r2SCAN run on SrMg4Ga2(001) slab (space group Cmmm), top layer half a plane of SrMg2, then Mg2Ga2 finished: vacuum work function = 2.92 eV
PBEsol run on Cs4Na2Li2TeSe3 (space group Fmm2) finished: bulk modulus = 19 GPa
r2SCAN run on amorphous Co67W14B13Zr6 (remark: a learned potential made the glass) finished: ρ = 10.460 g cm⁻³, formation energy per atom (E_form) = 0.070 eV/atom
r2SCAN run on β-Zn2P2O7 (space group C2/m) finished: average volume per atom = 10.8 Å³/atom; vs experiment: Zn2P2O7 (C2/c): volume = 10.96 Å³/atom (diffraction)
rSCAN run on ordered Mg0.5Zn0.5O (space group P3m1), -3% strain applied along the [11-20] axis finished: effective mass of electrons = 0.28 m_0
r²SCAN+rVV10 run on Ba2SiTe2Se2 (space group P21/m) finished: E(VB) − E(VB−1) = 0.31 eV
r2SCAN run on HfTi2NiPd3As4 (space group Pm) finished: shortest Ni–As bond length = 2.40 Å, shortest Pd–As bond length = 2.43 Å, shortest Ti–As bond length = 2.49 Å, shortest Hf–As bond length = 2.68 Å
r²SCAN+U run on MgMnTeO6 (space group P312) finished: elastic stiffness C11 = 322 GPa, elastic stiffness C12 = 117 GPa, elastic stiffness C13 = 63.5 GPa, elastic stiffness C33 = 169 GPa, elastic stiffness C44 = 58.4 GPa, elastic stiffness C15 = 7.4 GPa
r2SCAN run on Zr3GaP (space group Cmcm) finished: volume-normalized absorption cross section of a small nanosphere in water (400–700 nm) = 16 μm²/μm³, volume-normalized absorption cross section of a small nanosphere in water (700–1350 nm) = 6.1 μm²/μm³
r2SCAN run on BaBe2Si2O7 (space group Pnma), at 600 K finished: lattice thermal conductivity (kL) = 2.8 W/mK, kL (no isotope scattering) = 2.9 W/mK, lattice thermal conductivity at a crystallite size of 100 nm = 2.6 W/mK, phonon thermal diffusivity Dph = 0.89 mm²/s, constant-volume heat capacity = 3.16 MJ/(m³ K), heat-capacity-weighted phonon–phonon linewidth in per cent of frequency = 2.7
r²SCAN+rVV10 run on CuIn2PSe2 (space group I-4m2), Cu and In on each other's sites, charge: 0 finished: formation energy of a close antisite pair = 0.37 eV
r²SCAN+U run on K3Cr(CO3)(PO4) (space group P21/m) finished: enthalpy of formation = -2.21 eV/atom
r2SCAN run on CoPTe (space group Pca21) finished: hole mass along the b-axis = 0.29 m_0, a-axis hole effective mass = 0.39 m_0, hole effective mass along the c axis = 0.78 m_0
r²SCAN+rVV10 run on ordered YTe0.5Se0.5 (space group P63/mmc) finished: ħω_p = 2.45 eV, RMS Fermi velocity = 4.76 ×10⁵ m/s, ρ·λ = 42.5 ×10⁻¹⁶ Ω m², smallest intraband plasma frequency = 1.77 eV, largest principal plasma frequency = 2.73 eV, figure of merit ρλ along the optimal transport axis = 35.8 ×10⁻¹⁶ Ω m²
r2SCAN run on Cs2CdGe4 (space group Fddd) finished: enthalpy of formation = -0.18 eV/atom
r²SCAN + SOC run on zinc-blende boron arsenide finished: depth of the split-off band below the valence-band maximum = 0.21 eV, spin splitting of the valence band = 0.00 meV, spin splitting of the conduction band = 0.00 meV
r2SCAN run on Sc2NiB6 (space group Pbam) finished: 3d orbital population per Sc atom (occupied states) = 1.8, mean energy of the filled scandium 3d states measured from the Fermi level = -3.32 eV, 3d orbital population per Ni atom (occupied states) = 8.6, mean energy of the filled nickel 3d states measured from the Fermi level = -2.94 eV, 2p orbital population per B atom (occupied states) = 2.6, mean energy of the filled boron 2p states measured from the Fermi level = -4.59 eV
r²SCAN+U run on trigonal iron phosphate finished: mean Bader effective charge QB of Fe = 1.98 e, mean Bader effective charge QB of P = 3.90 e, mean Bader effective charge QB of O = -1.47 e
r²SCAN+rVV10 run on Cs3GdO3 (space group C2/m) finished: average spin moment ms per Gd site including the moments it induces = 7 Bohr magnetons
r²SCAN+rVV10 run on C12H15N5O3 (space group P-1) finished: n-type DOS effective mass = 7.4 m_0, conduction-band effective DOS at 300 K = 5.1e+20 cm^-3, energy of the next conduction band above the lowest one = 0.04 eV, hole effective mass = 40 m_0, hole density-of-states effective mass = 11 m_0, NV (300 K) = 9.2e+20 cm^-3
PBEsol run on K3AlP2 (space group Ibam), under biaxial strain of +2.4% in the (001) plane finished: average volume per atom = 29.4 Å³/atom; vs experiment: unstrained K3AlP2 (P-1): volume = 29.67 Å³/atom (diffraction)
r²SCAN+rVV10 run on KLi2CuI4 (space group I-42m) finished: EFG Vzz (K) = 0.34 ×10²¹ V/m², EFG asymmetry parameter η at the K site = 0.00, magnitude of the K quadrupole coupling constant = 0.490 MHz, highest zero-field quadrupole resonance frequency of the K nuclei = 0.245 MHz, EFG Vzz (Li) = 0.138 ×10²¹ V/m², EFG asymmetry parameter η at the Li site = 0.00
derived from HSE06 and from an estimate of the branch point (r²SCAN+rVV10) run on Ba3Sn2S7 (space group P21/c) finished: shifted CNL position E_CNL − EC = -1.492 eV
r²SCAN+rVV10 run on RuBi4Cl2 (space group I4/m) finished: 4d orbital population per Ru atom (occupied states) = 7.5, ruthenium 4d band centre (filled states only, valence band top at zero) = -1.95 eV, 6s orbital population per Bi atom (occupied states) = 1.9, bismuth 6s band centre (filled states only, valence band top at zero) = -10.39 eV, 6p orbital population per Bi atom (occupied states) = 2.8, bismuth 6p band centre (filled states only, valence band top at zero) = -2.64 eV
r²SCAN with HSE06 band edges run on magnesium sesquicarbide (space group C2/m), vacancy on the C sublattice, crystallographic site 2a located at 0, 0, 0 (remark: further charges may be stable) finished: PL band width W(300 K) for hole capture by the +1 state = 0.57 eV
r2SCAN run on La8Ag (space group I4/mmm) finished: mean Bader atomic volume of lanthanum = 33.9 Å³, mean Bader atomic volume of silver = 34.9 Å³
r²SCAN + SOC run on ordered ZrI1.5Cl1.5 (space group Amm2) finished: spin splitting of the valence band = 1 meV, spin-splitting parameter α of the valence band = 0.10 eV Å, spin splitting of the conduction band = 8 meV, conduction-band spin-splitting coefficient α = 0.08 eV Å
r²SCAN+rVV10 run on Pb6Se5 (space group C2/m) finished: ħω_p = 1.21 eV, RMS Fermi velocity = 4.65 ×10⁵ m/s, ρ·λ = 166 ×10⁻¹⁶ Ω m², smallest intraband plasma frequency = 1.16 eV, largest principal plasma frequency = 1.28 eV, figure of merit ρλ along the optimal transport axis = 155 ×10⁻¹⁶ Ω m²
r²SCAN+rVV10 run on Fm-3m Pt(111) on Fm-3m CeO2(111), fit 3 (remark: this method failed a lab check: work of separation) finished: W_sep = 1.59 J m⁻²
r2SCAN run on LaTiNbO6 (space group C2) finished: 5d orbital population per La atom (occupied states) = 1.0, lanthanum 5d band centre (filled states only, valence band top at zero) = -2.54 eV, 4f orbital population per La atom (occupied states) = 0.2, lanthanum 4f band centre (filled states only, valence band top at zero) = -1.56 eV, 3d orbital population per Ti atom (occupied states) = 1.9, titanium 3d band centre (filled states only, valence band top at zero) = -2.81 eV
r2SCAN run on Pb2TeO5 (space group C2/c) finished: maximum polar-mode LO frequency ωLO = 706 cm^-1
r2SCAN run on PbPu(HF2)2F4 (space group C2/m) finished: energy above hull (E_hull) = 56 meV/atom, cohesive energy of the solid = 4.25 eV/atom, mass density = 5.83 g cm⁻³, formation enthalpy with spin-orbit coupling = -2.744 eV/atom